DFT (r2SCAN) gives LaGeS3 (space group Pna21) an ωp of 1.08 eV, a Fermi velocity vF (rms) of 3.93 ×10⁵ m/s, a ρ0λ product of 189 ×10⁻¹⁶ Ω m², a lowest free-carrier plasma energy of 0.36 eV, a largest principal value of ωp of 1.76 eV and an electrical resistivity times electron mean free path (ρ·λ) for transport along the best axis of 75.6 ×10⁻¹⁶ Ω m².
DFT (r2SCAN) gives V2Au (space group C2/m) a cell length a of 9.364 angstrom, a lattice constant b of 3.171 angstrom, a lattice parameter c of 6.196 angstrom, a mass density of 11.32 g/cm^3, an average nearest-neighbor distance of 2.552 angstrom and a β (conventional cell) of 107.6 degrees.
DFT (r2SCAN) predicts that Nb3C2 (space group R-3c) has a worst-axis resistivity scaling figure of merit ρ0 × λ of 18.5 ×10⁻¹⁶ Ω m².
DFT (r2SCAN) predicts that Ca2Au6Zn9 (space group P6/mmm) has a 400–700 nm absorption cross section per volume of a sphere in water in the small-particle limit of 24 μm²/μm³ and a 700–1350 nm absorption cross section per volume of a sphere in water in the small-particle limit of 3.4 μm²/μm³.
DFT (r2SCAN) gives dicobalt silicide (space group Pnma) (evaluated at temperature T = 600 K) a third-order force as a percentage of the second-order force for classical thermal displacements of 23, a 100 × τ_4ph⁻¹/τ_total⁻¹ for heat-carrying modes of 9 and a Wigner coherence term as a percentage of total κL of 11.
DFT (r2SCAN) predicts that Ti2CN (space group P4/nmm) has a mass density of 5.16 g/cm^3, an E_compound − E_competing phases of 14 meV atom⁻¹, a cohesive energy Ec of 6.94 eV/atom and an electronic density of states at the Fermi level N(EF) of 0.31 per eV per atom.
r2SCAN+rVV10 gives Ag3ZrCl7 (space group Cm) a number of electrons in occupied 4d states per Ag atom of 9.9, a VBM-referenced center of mass of the occupied Ag 4d partial DOS of -2.04 eV, a number of electrons in occupied 4d states per Zr atom of 2.4, a number of electrons in occupied 3p states per Cl atom of 5.5 and a VBM-referenced center of mass of the occupied Cl 3p partial DOS of -2.93 eV.
HSE06 with spin-orbit coupling where it matters, at 300 K predicts that silver tetrathiophosphate (space group Pmn2_1) has a hole density-of-states effective mass (HSE06) of 1.02 mₑ.
DFT (r2SCAN) predicts that Sc5ZrAl2 (space group Pbam) has a number of electrons in occupied 3d states per Sc atom of 1.8, an occupied Sc 3d band center relative to the Fermi level of -1.20 eV, a number of electrons in occupied 4d states per Zr atom of 3.3, an occupied Zr 4d band center relative to the Fermi level of -1.25 eV, a number of electrons in occupied 3p states per Al atom of 2.7 and an occupied Al 3p band center relative to the Fermi level of -1.98 eV.
hybrid DFT (HSE06) gives LaBiAl2O6 (space group R3) (ε_biax = +2% in the (0001) plane) a calculated E_gap of 4.51 eV.
DFT (r2SCAN) gives LaCo2SnSi (space group I4mm) a formation energy per atom of -0.44 eV/atom.
r2SCAN+U predicts that BaMn2Ru4O11 (space group C2/c) has a B/G of 2.40, a longitudinal sound velocity of 6.17 km/s, a shear sound velocity of 3.19 km/s, a mean sound velocity vm of 3.57 km/s, a θD of 471 K and a minimum lattice thermal conductivity of 1.4 W/m·K.
r2SCAN+rVV10 gives Rb2NdYSe4 (space group P2/m) a volume of 31.2 Å³/atom.
hybrid DFT (HSE06) predicts that the point defect H_{i} in O60Ga40 glass (remark: this method missed its lab check; a learned potential made the glass) has a σ of the vertical level E − EV over sites, q = -1 → 0 of 0.38 eV.
DFT (r2SCAN) gives Nb2WMoC4 (space group Cm) a density of states within about 0.2 eV of the Fermi energy of 0.500 states/eV per atom.
DFT (r2SCAN) predicts that CaRh6Ge3Sb (space group P-6m2) has an elastic tensor component C11 of 268 GPa, an elastic tensor component C12 of 129 GPa, an elastic tensor component C13 of 138 GPa, an elastic tensor component C33 of 234 GPa and an elastic tensor component C44 of 81.6 GPa.
DFT (r2SCAN) gives Li3CaCoN3 (space group R-3) a formation energy per atom of -0.51 eV/atom.
r2SCAN+SOC predicts that BaSrAuSb (space group F-43m) (remark: The undoped crystal's own electrons and holes change the coefficient by 10 μV/K or more up to 10¹⁹ per cm³ at 900 K, and the second set's often at heavier doping and lower temperature too. Those values hang on the gap, and on giving electrons and holes the same relaxation time. r2SCAN usually makes a gap too narrow. HSE06 gives these bands a gap of 0.85 eV) has a σ/τ (undoped, 600 K) of 0.010 ×10¹⁸ per Ω m s and a σ/τ (undoped, 900 K) of 0.25 ×10¹⁸ per Ω m s.
DFT (r2SCAN) predicts that Sn2TaNbSe4 (space group P-6m2) has a real relative permittivity (n² − k²) at 633 nm of 0.98 and a dielectric loss factor ε″ at 633 nm wavelength of 11.
r2SCAN+SOC gives PtC2N2H8Cl2 (space group P-1) a spin-splitting energy ΔE (VB) of 0.00 meV, a spin-splitting coefficient αVB of 0.00 eV Å, a CB spin splitting of 0.00 meV and a spin-splitting parameter α of the conduction band of 0.00 eV Å.
HSEsol predicts that Ta3Nb4 (space group I4/mmm) (ε_biax = +0.75% in the (110) plane) has a density of states within about 0.2 eV of the Fermi energy of 1.118 states/eV per atom, an energy difference ΔE with respect to the unstrained lattice of 0.624 meV atom⁻¹ and a half-trace of the in-plane stress tensor (compression negative) of 1.150 GPa.
hybrid DFT (HSE06) gives the (010) silver pyrosulfate surface (space group P-1) (terminated by O over O, from the bulk band edges) a conduction band minimum below the vacuum level of 3.85 eV.
r2SCAN+rVV10 with HSE06 band edges gives P63/mmc WSe2(0001) on P-3m1 SnSe2(0001) a valence band offset of WSe2 with respect to SnSe2 of 0.955 eV and a conduction band offset of WSe2 with respect to SnSe2 of 1.10 eV.
r2SCAN+rVV10 predicts that RbHgNpTe3 (space group Cmcm) has a distance to the convex hull of 0.0 meV atom⁻¹, a cohesive energy Ec of 3.36 eV/atom, a mass density of 6.97 g/cm^3 and an energy of formation including the spin-orbit interaction of -0.996 eV/atom.
DFT (r2SCAN) predicts that V2W3 (space group P-1) has an elastic tensor component C44 of 105 GPa, an elastic tensor component C55 of 100 GPa, an elastic tensor component C66 of 87.6 GPa, an elastic tensor component C14 of 4.6 GPa, an elastic tensor component C15 of -26.6 GPa and an elastic tensor component C16 of -9.1 GPa.
DFT (r2SCAN) gives Zr2TiSnO8 (space group P2) (remark: signs depend on the cell's orientation) a piezoelectric constant d34 of -3.2 pC/N and a piezoelectric constant d36 of 5.9 pC/N.
DFT (r2SCAN) gives Ti6Nb2Al (space group C2/m) a worst-axis resistivity scaling figure of merit ρ0 × λ of 22.1 ×10⁻¹⁶ Ω m².
LAK gives CdSr2IrO5 (space group Immm) a density of states within about 0.2 eV of the Fermi energy of 0.240 states/eV per atom.
SG4 gives alpha-iron disilicide (ε_biax = -0.8% in the (001) plane) a volume of 12.0 Å³/atom. Experimentally, unstrained FeSi2 (P4/mmm) has a volume of 12.47 Å³/atom (diffraction).
r2SCAN+rVV10 predicts that NbSeO5 (space group P1) has a shortest Se–O distance of 1.61 angstrom and a shortest Nb–O distance of 1.71 angstrom.
r2SCAN+rVV10 predicts that Rb2HfBr2F4 (space group I4/mmm) has a calculated minimum direct band gap of 5.97 eV and a calculated electronic band gap Eg with SOC included of 5.66 eV.
rev-vdW-DF2 gives a nanosheet of HfSeHBr (space group R3m) (2 monolayers) a reciprocal of the direction-averaged inverse hole effective mass of 0.548 mₑ.